First-principles data

| compound | symmetry | system | experiment | method | remark | result |
|---|---|---|---|---|---|---|
| CuNO3 | R-3c | P substituting for N, 1 in 8 | - | SCAN | - | calculated widest gap in the density of states around E$_{F}$ 0.295 eV; calculated electronic gap between occupied and empty levels 0.295 eV |
| ZrPt4S5Se5 | Cm | Bi substituting for Se (site 2 of 5), 10% Bi | - | HSE06+D3(BJ) | - | calculated widest gap in the density of states around E$_{F}$ 0.224 eV; calculated electronic gap between occupied and empty levels 0.000 eV |
| CdZnSSe | Pm | neutral Zn interstitial, 32-atom cell | Cd0.5Zn0.5S0.5Se0.5 (wurtzite, P63mc): band gap 2.43 eV (film, 300 K, optical transmission) | r2SCAN meta-GGA | - | calculated widest gap in the density of states around E$_{F}$ 0.362 eV; calculated electronic gap between occupied and empty levels 0.279 eV |
| SbSeCl | R$\bar{3}$m | - | - | rVV10 | - | calculated widest gap in the density of states around E$_{F}$ 0.543 eV; calculated electronic gap between occupied and empty levels 0.543 eV |
| wurtzite MgTe | P6$_{3}$mc | - | band gap 3.49 eV (β, wurtzite, direct) | TPSS | - | calculated widest gap in the density of states around E$_{F}$ 2.788 eV; calculated electronic gap between occupied and empty levels 2.788 eV |
| HfGeO4 | C2/c | - | - | evGW@r²SCAN | - | calculated widest gap in the density of states around E$_{F}$ 7.104 eV; calculated electronic gap between occupied and empty levels 7.104 eV |
| ordered Ge$_{0.4375}$Si$_{0.5625}$ | Cm | - | - | HSE06 hybrid DFT | - | calculated widest gap in the density of states around E$_{F}$ 1.070 eV; calculated electronic gap between occupied and empty levels 1.070 eV |
| AlGaBN$_{3}$ | Cmc2$_{1}$ | - | - | M06 | - | calculated widest gap in the density of states around E$_{F}$ 5.894 eV; calculated electronic gap between occupied and empty levels 5.894 eV |
| Ti$_{2}$HfGeO$_{8}$ | Pm | neutral hydrogen interstitial (H$_\text{i}$), 24-atom cell | - | HSE06 hybrid DFT | doubtful: a hybrid seldom loses a moment, so this one has probably kept a false state from its start | calculated widest gap in the density of states around E$_{F}$ 4.544 eV; calculated electronic gap between occupied and empty levels 0.000 eV; net spin magnetic moment per cell 0.000 μB; largest on-site spin moment 0.210 μB |
| HfCu$_{2}$SSe$_{2}$ | P$\bar{1}$ | - | - | r²SCAN50 | - | calculated widest gap in the density of states around E$_{F}$ 3.851 eV; calculated electronic gap between occupied and empty levels 3.851 eV |
| VInO$_{4}$-V | - | indium-site rhenium (Re$_\text{In}$), 1 in 4 | - | MGGAC | - | calculated widest gap in the density of states around E$_{F}$ 1.336 eV; calculated electronic gap between occupied and empty levels 0.130 eV |
| ε-InSe | P$\bar{6}$m2 | - | band gap 1.31 eV (4 K, near-band-edge photoluminescence peak) | BEEF-vdW | - | calculated widest gap in the density of states around E$_{F}$ 0.473 eV; calculated electronic gap between occupied and empty levels 0.473 eV |
| Hg$_{3}$PI$_{3}$ | Pm | mercury-site cadmium (CdHg) (2-fold site), 1 in 12 | - | HSE06 hybrid DFT | - | calculated widest gap in the density of states around E$_{F}$ 1.675 eV; calculated electronic gap between occupied and empty levels 1.675 eV |
| ordered Ga$_{0.375}$Al$_{0.625}$P | R3m | gallium-site lead (PbGa) (site 1 of 3), 1 in 9 | - | r²SCAN+rVV10 | - | calculated widest gap in the density of states around E$_{F}$ 1.132 eV; calculated electronic gap between occupied and empty levels 0.000 eV |
| K$_{2}$SiAs$_{2}$ | Ibam | silicon-site tin (SnSi), 1 in 10 | - | HSE06 hybrid DFT | - | calculated widest gap in the density of states around E$_{F}$ 1.730 eV; calculated electronic gap between occupied and empty levels 1.730 eV |
| ordered In$_{0.625}$Al$_{0.375}$As | R3m | arsenic-site silicon (SiAs) (site 3 of 8), 1 in 24 | - | HSE06 hybrid DFT | - | calculated widest gap in the density of states around E$_{F}$ 0.978 eV; calculated electronic gap between occupied and empty levels 0.000 eV |